α-OsP₄ by HSE06 -> electronic permittivity 13.4, refractive index 3.66, birefringence 0.112, reflectance below the gap 0.326, electronic polarisability 14.9 Å³ per formula unit
rhombohedral ordered In₀.₂₅Al₀.₇₅As₀.₂₅Sb₀.₇₅ (space group R3m), in the GaAl₃AsSb₃ lattice by HSE06 (remark: without LO-TO splitting) -> highest zone-center phonon 375 cm⁻¹
junction between Al₀.₈₁₂₅Ga₀.₁₈₇₅P and GaP, (001) orientation, at the in-plane lattice constant of GaP by HSE06 + spin-orbit coupling -> electron barrier from the first layer into the second 0.488 eV, hole barrier from the first layer into the second -0.478 eV, theoretical first layer's gap 2.21 eV, theoretical second layer's gap 2.22 eV
hexagonal Tb₅Ge₃C (space group P6₃/mcm) by r2SCAN -> wavelength (dip in reflectance) 660 nm, reflectance (dip in reflectance) 41 %
tetragonal Ba₄Ir (space group I4₁/amd) by r2SCAN -> net spin moment (with spin-orbit coupling) 0.30 μB per formula unit
rhombohedral RbYSe₂ (space group R3̄m) by r2SCAN+rVV10 -> mean Bader basin volume (Rb) 28.0 Å³, mean Bader basin volume (Y) 15.4 Å³, mean Bader basin volume (Se) 38.6 Å³
monoclinic Bi₂MnTe₄ (space group C2/m) by r2SCAN+rVV10 -> elastic constant (C11) 56.6 GPa, elastic constant (C12) 26.5 GPa, elastic constant (C13) 18.4 GPa, elastic constant (C22) 66.5 GPa, elastic constant (C23) 17.2 GPa, elastic constant (C33) 42.0 GPa
a-Sn-Ga-Mg-O (cation ratio Sn:Ga:Mg = 52:29:19) by r2SCAN+rVV10 (remark: a learned potential made the glass) -> Cahill-Pohl minimum thermal conductivity at 300 K 1.0 W/(m K), Cahill-Pohl minimum thermal conductivity at high temperature 1.2 W/(m K), longitudinal speed of sound 5.41 km/s, transverse speed of sound 2.84 km/s
trigonal NaCdCrCl₆ (space group P3̄1c) by r2SCAN+U+rVV10 shifted to the HSE06 gap -> refractive index at long wavelengths 1.83, electronic permittivity 3.34, refractive index at 589 nm 1.87, birefringence at long wavelengths 0.030, birefringence at 589 nm 0.033, Abbe number 28
Bi in the Co matrix (T = 850 K) by r2SCAN -> free energy of segregation to grain boundaries -1.367 eV, segregation energy at the deepest site -1.576 eV, volume added per dissolved atom 12.519 Å³
TiMnSi2 (space group Pbam) by r2SCAN -> formation energy -0.58 eV per atom
orthorhombic CaIn (space group Cmmm) by r2SCAN -> quadrupole coupling size (In) 85.4 MHz, highest NQR line (In) 14.0 MHz
tetragonal NdTe₂ (space group P4/nmm) by MS2 -> volume 29.9 Å³ per atom; vs observed: volume = 29.30 Å³/atom (diffraction)
C16H22STi (space group P-1) by r2SCAN+rVV10 -> electron density of states mass 14 m_e, effective density of conduction states at 300 K 1.3e+21 per cm³, distance to the next conduction band 0.00 eV, hole density of states mass 15 m_e, effective density of valence states at 300 K 1.5e+21 per cm³, distance to the next valence band 0.23 eV
trigonal ordered Cs₁.₅Rb₀.₅NaAs (space group P3m1) by r2SCAN -> electron effective mass 0.17 electron masses
orthorhombic BaYAuTeSe₂ (space group Cmcm) by r2SCAN+rVV10 shifted to the HSE06 gap -> refractive index at 589 nm (along a) 3.19, refractive index at 589 nm (along b) 3.02, refractive index at 589 nm (along c) 3.15
rhombohedral CsGdO₂ (space group R3̄m), 155Gd nuclear gamma resonance (NGR) spectrum by r2SCAN -> isomer shift against a source in SmPd3 (Gd) 0.52 mm/s, quadrupole coupling (Gd) 9.28 mm/s, field gradient Vzz (Gd) 21.1 ×10²¹ V/m², field gradient's asymmetry (Gd) 0.00
YInTeSe (space group R3m) by r2SCAN+rVV10 -> electron mass (in the ab plane) 0.82 m_e, electron mass (along c) 0.54 m_e
(120) orthorhombic Lu₄MgGe₄ surface (space group Pnma) by r2SCAN -> work function 3.61 eV
monoclinic NaY(PO₄)F (space group C2/m) by r2SCAN -> r2SCAN gap without the coupling 6.43 eV
hexagonal KBe₄SbO₇ (space group P6₃mc) by r2SCAN + spin-orbit coupling -> valence spin splitting 0.00 meV, conduction spin splitting 0.00 meV
orthorhombic Zr₂Al₃ (space group Fdd2) by r2SCAN -> mean Bader basin volume (Zr) 17.1 Å³, mean Bader basin volume (Al) 19.6 Å³
triclinic C₈HCsN₄O₂ (space group P1̄) by r2SCAN+rVV10 -> field gradient Vzz (Cs) -3.08 ×10²¹ V/m², field gradient's asymmetry (Cs) 0.34, quadrupole coupling size (Cs) 0.255 MHz, highest NQR line (Cs) 0.054 MHz, field gradient Vzz (H) 2.68 ×10²¹ V/m², field gradient's asymmetry (H) 0.20
tetragonal SrRh₂InGe (space group P4/nmm) by r2SCAN -> interband ε2 (0.5 eV) 48, interband ε2 (0.75 eV) 54, interband ε2 (1 eV) 33, interband ε2 (1.25 eV) 24, interband ε2 (1.5 eV) 25, interband ε2 (2 eV) 16